{"compound": "CrO₁₂Sr₄Ta₃", "space_group": "Im3̄m, No. 229", "method": "r²SCAN+U", "energy above hull [meV/atom]": 79, "states at Fermi level [per eV per atom]": 0.18, "unenhanced Sommerfeld coefficient [mJ/(mol K²)]": 8.2, "density [g/cm³]": 7.41, "formation energy with spin-orbit coupling [eV/atom]": -3.192}
{"compound": "InSb₂Te₄", "space_group": "Cmcm, No. 63", "method": "r²SCAN+rVV10", "energy above hull [meV/atom]": 103, "cohesive energy [eV/atom]": 2.73, "states at Fermi level [per eV per atom]": 0.38, "unenhanced Sommerfeld coefficient [mJ/(mol K²)]": 6.30, "density [g/cm³]": 6.44, "formation energy with spin-orbit coupling [eV/atom]": -0.119}
{"compound": "ScMg3Ag", "space_group": "C2/m", "method": "DFT-r2SCAN", "energy above hull [meV/atom]": 91, "cohesive energy [eV/atom]": 2.44, "states at Fermi level [per eV per atom]": 0.63, "unenhanced Sommerfeld coefficient [mJ/(mol K²)]": 7.40, "density [g/cm³]": 3.52}
{"compound": "SrIr3P2", "space_group": "C2/m", "method": "DFT-r2SCAN", "energy above hull [meV/atom]": 138, "cohesive energy [eV/atom]": 5.72, "states at Fermi level [per eV per atom]": 0.35, "unenhanced Sommerfeld coefficient [mJ/(mol K²)]": 4.98, "density [g/cm³]": 12.34, "formation energy with spin-orbit coupling [eV/atom]": -0.702}
{"compound": "GeNRu₂Sr", "space_group": "Cmcm, No. 63", "method": "DFT-r2SCAN", "energy above hull [meV/atom]": 0.0, "cohesive energy [eV/atom]": 5.11, "states at Fermi level [per eV per atom]": 0.53, "unenhanced Sommerfeld coefficient [mJ/(mol K²)]": 6.30, "density [g/cm³]": 7.70}
{"compound": "Co₈Nb₃Pt", "space_group": "P3m1, No. 156", "method": "DFT-r2SCAN", "energy above hull [meV/atom]": 8, "cohesive energy [eV/atom]": 5.39, "states at Fermi level [per eV per atom]": 0.95, "unenhanced Sommerfeld coefficient [mJ/(mol K²)]": 27.0, "density [g/cm³]": 10.25, "formation energy with spin-orbit coupling [eV/atom]": -0.152}
{"compound": "RuSiTa", "space_group": "Ima2, No. 46", "method": "DFT-r2SCAN", "energy above hull [meV/atom]": 28, "cohesive energy [eV/atom]": 6.99, "states at Fermi level [per eV per atom]": 0.58, "unenhanced Sommerfeld coefficient [mJ/(mol K²)]": 4.14, "density [g/cm³]": 11.82, "formation energy with spin-orbit coupling [eV/atom]": -0.681, "experiment": "Sommerfeld coefficient = 7.86 mJ/(mol K²) (at low temperatures, from the heat capacity, on a polycrystal)"}
{"compound": "Fe₄GaNb", "space_group": "F4̄3m, No. 216", "method": "DFT-r2SCAN", "energy above hull [meV/atom]": 98, "cohesive energy [eV/atom]": 4.71, "states at Fermi level [per eV per atom]": 0.44, "unenhanced Sommerfeld coefficient [mJ/(mol K²)]": 6.24, "density [g/cm³]": 8.17}
{"compound": "ZrRhPdGa", "space_group": "I-4m2", "method": "DFT-r2SCAN", "energy above hull [meV/atom]": 40, "cohesive energy [eV/atom]": 5.35, "states at Fermi level [per eV per atom]": 0.15, "unenhanced Sommerfeld coefficient [mJ/(mol K²)]": 1.36, "density [g/cm³]": 9.69}
{"compound": "Ag₂AuTe₃", "space_group": "Immm, No. 71", "method": "DFT-r2SCAN", "energy above hull [meV/atom]": 76, "cohesive energy [eV/atom]": 2.68, "states at Fermi level [per eV per atom]": 0.47, "unenhanced Sommerfeld coefficient [mJ/(mol K²)]": 6.72, "density [g/cm³]": 8.97, "formation energy with spin-orbit coupling [eV/atom]": -0.023}
{"compound": "C₃Hf₂S₃Sc₄", "space_group": "C2/c, No. 15", "method": "DFT-r2SCAN", "energy above hull [meV/atom]": 54, "cohesive energy [eV/atom]": 6.60, "states at Fermi level [per eV per atom]": 0.28, "unenhanced Sommerfeld coefficient [mJ/(mol K²)]": 7.9, "density [g/cm³]": 6.12, "formation energy with spin-orbit coupling [eV/atom]": -1.552}
{"compound": "NbRh₅Ti₂", "space_group": "Pbam, No. 55", "method": "DFT-r2SCAN", "energy above hull [meV/atom]": 32, "cohesive energy [eV/atom]": 6.07, "states at Fermi level [per eV per atom]": 0.40, "unenhanced Sommerfeld coefficient [mJ/(mol K²)]": 7.52, "density [g/cm³]": 9.87}
{"compound": "AuYb", "space_group": "Pnma, No. 62", "method": "DFT-r2SCAN", "energy above hull [meV/atom]": 0.0, "cohesive energy [eV/atom]": 3.67, "states at Fermi level [per eV per atom]": 0.79, "unenhanced Sommerfeld coefficient [mJ/(mol K²)]": 3.72, "density [g/cm³]": 12.82, "formation energy with spin-orbit coupling [eV/atom]": -0.980}
{"compound": "Pd₄Sb", "space_group": "P1̄, No. 2", "method": "DFT-r2SCAN", "energy above hull [meV/atom]": 6, "cohesive energy [eV/atom]": 4.14, "states at Fermi level [per eV per atom]": 0.46, "unenhanced Sommerfeld coefficient [mJ/(mol K²)]": 5.40, "density [g/cm³]": 11.27, "formation energy with spin-orbit coupling [eV/atom]": -0.346}
{"compound": "Co₂Hf₅Te₂", "space_group": "Cmcm, No. 63", "method": "DFT-r2SCAN", "energy above hull [meV/atom]": 45, "cohesive energy [eV/atom]": 5.62, "states at Fermi level [per eV per atom]": 0.54, "unenhanced Sommerfeld coefficient [mJ/(mol K²)]": 11.52, "density [g/cm³]": 11.52, "formation energy with spin-orbit coupling [eV/atom]": -0.524}
{"compound": "Ru₄Ti₃Zn", "space_group": "P4/mmm, No. 123", "method": "DFT-r2SCAN", "energy above hull [meV/atom]": 8, "cohesive energy [eV/atom]": 5.74, "states at Fermi level [per eV per atom]": 0.47, "unenhanced Sommerfeld coefficient [mJ/(mol K²)]": 8.88, "density [g/cm³]": 9.00}
{"compound": "ordered Y₂ZnIn₀.₅Al₀.₅", "space_group": "R3̄m, No. 166", "method": "DFT-r2SCAN", "energy above hull [meV/atom]": 20, "cohesive energy [eV/atom]": 3.64, "states at Fermi level [per eV per atom]": 0.56, "unenhanced Sommerfeld coefficient [mJ/(mol K²)]": 5.24, "density [g/cm³]": 5.45}
{"compound": "WRh2Zn2", "space_group": "Cmmm", "method": "DFT-r2SCAN", "energy above hull [meV/atom]": 131, "cohesive energy [eV/atom]": 4.61, "states at Fermi level [per eV per atom]": 0.42, "unenhanced Sommerfeld coefficient [mJ/(mol K²)]": 4.95, "density [g/cm³]": 11.81, "formation energy with spin-orbit coupling [eV/atom]": -0.245}
{"compound": "InLaRh₂", "space_group": "P4/mmm, No. 123", "method": "DFT-r2SCAN", "energy above hull [meV/atom]": 88, "cohesive energy [eV/atom]": 4.95, "states at Fermi level [per eV per atom]": 0.23, "unenhanced Sommerfeld coefficient [mJ/(mol K²)]": 2.12, "density [g/cm³]": 9.83}
{"compound": "Ga₃La₂Zn₆", "space_group": "P6̄2m, No. 189", "method": "DFT-r2SCAN", "energy above hull [meV/atom]": 73, "cohesive energy [eV/atom]": 2.73, "states at Fermi level [per eV per atom]": 0.48, "unenhanced Sommerfeld coefficient [mJ/(mol K²)]": 12.5, "density [g/cm³]": 6.79}
{"compound": "AlCoRhY₂", "space_group": "Imm2, No. 44", "method": "DFT-r2SCAN", "energy above hull [meV/atom]": 38, "cohesive energy [eV/atom]": 4.99, "states at Fermi level [per eV per atom]": 0.53, "unenhanced Sommerfeld coefficient [mJ/(mol K²)]": 6.25, "density [g/cm³]": 6.27}
{"compound": "La₃MgS₈Y₃", "space_group": "R3̄m, No. 166", "method": "DFT-r2SCAN", "energy above hull [meV/atom]": 26, "cohesive energy [eV/atom]": 5.60, "states at Fermi level [per eV per atom]": 0.27, "unenhanced Sommerfeld coefficient [mJ/(mol K²)]": 9.6, "density [g/cm³]": 4.41}
{"compound": "AlSn₂Y", "space_group": "P4/mmm, No. 123", "method": "DFT-r2SCAN", "energy above hull [meV/atom]": 101, "cohesive energy [eV/atom]": 3.94, "states at Fermi level [per eV per atom]": 0.40, "unenhanced Sommerfeld coefficient [mJ/(mol K²)]": 3.76, "density [g/cm³]": 6.20, "formation energy with spin-orbit coupling [eV/atom]": -0.378}
{"compound": "LaYCo2Sn2C", "space_group": "Cm", "method": "DFT-r2SCAN", "energy above hull [meV/atom]": 78, "cohesive energy [eV/atom]": 4.97, "states at Fermi level [per eV per atom]": 0.55, "unenhanced Sommerfeld coefficient [mJ/(mol K²)]": 9.10, "density [g/cm³]": 7.18, "formation energy with spin-orbit coupling [eV/atom]": -0.455}